Crystal & Symmetry & Case & Theory & Remark & Result & lab value \\
\hline
CaO$_8$Ti$_2$W & C2/m, no. 12 & - & r²SCAN & - & calculated minimum direct band gap 2.587 eV & - \\
HKNaSb & P3m1, no. 156 & - & HSE06 & - & calculated minimum direct band gap 1.858 eV; hole effective mass m$_h$* harmonically averaged over directions 0.643 m0 & - \\
CdHg$_3$MgSe$_5$ & Imm2, no. 44 & under 3 GPa & HSE06 & - & calculated minimum direct band gap 0.894 eV; median of the energy distribution of optical transitions 5.048 eV & - \\
CuS$_3$SnY & P2$_1$/m, no. 11 & +3% (001) biaxial strain, out-of-plane dimension fixed & HSE06 & - & calculated minimum direct band gap 2.270 eV; strain energy E$_s$ 11.58 meV/atom; average in-plane stress (tensile positive) 2.621 GPa & - \\
HgMg$_4$O$_5$ & I4/m, no. 87 & - & HSE06 & - & calculated minimum direct band gap 3.533 eV; median of the energy distribution of optical transitions 9.202 eV & - \\
Pb$_2$STe & P4/mmm, no. 123 & - & HSEsol & - & calculated minimum direct band gap 0.386 eV & - \\
Al$_2$In$_2$N$_5$Sc & R3m, no. 160 & - & DSH & - & calculated minimum direct band gap 2.551 eV & - \\
CaO & P4$_2$/mnm, no. 136 & - & evGW0@r2SCAN & - & calculated minimum direct band gap 4.991 eV & CaO (NaCl structure, Fm-3m): smallest direct gap = 6.88 eV (2 K, at X) \\
AlAuTi & F-43m, no. 216 & - & GW (G0W0 from r2SCAN) & - & calculated minimum direct band gap 1.413 eV & - \\
cubic Cu$_3$N & - & - & HSE06 & - & calculated minimum direct band gap 1.690 eV; G$_{VRH}$ 41.67 GPa; polycrystalline Young's modulus (Hill) 111.8 GPa; stiffness matrix element C11 242.1 GPa; stiffness matrix element C12 54.43 GPa; stiffness matrix element C44 22.49 GPa & Cu3N (Pm-3m): smallest direct gap = 1.77 eV (direct Tauc gap, N-rich film sputtered in N2+Ar at 3.5 Pa, surface oxidised, transmission) \\
hexagonal InN & - & uniaxial strain ε = -0.8% along [11-20] & HSE06 & - & calculated minimum direct band gap 0.714 eV; strain energy E$_s$ 0.076 meV/atom; axial stress under uniaxial loading (tensile positive) -1.376 GPa & unstrained InN (P63mc): band gap = 0.7 eV (photoluminescence) \\
Rb4CsH5 & R-3m & - & LDA & - & calculated minimum direct band gap 2.338 eV & - \\
HgCdAgBSe₄ & I-4 & - & TASK & - & calculated minimum direct band gap 0.860 eV & - \\
AlO$_3$Y & P3m1, no. 156 & -3% (0001) biaxial strain, out-of-plane dimension fixed & HSE06 & - & calculated minimum direct band gap 5.233 eV & - \\
Ge$_3$S$_2$Se$_3$Sn$_2$ & R3m, no. 160 & - & r²SCAN & doubtful: the gap is so narrow that the bands may be crossed or inverted & calculated minimum direct band gap 0.404 eV & - \\
C$_5$H$_6$N$_2$O$_5$ & P-1, no. 2 & under 2 GPa & HSE06+D3 & - & calculated minimum direct band gap 3.711 eV & - \\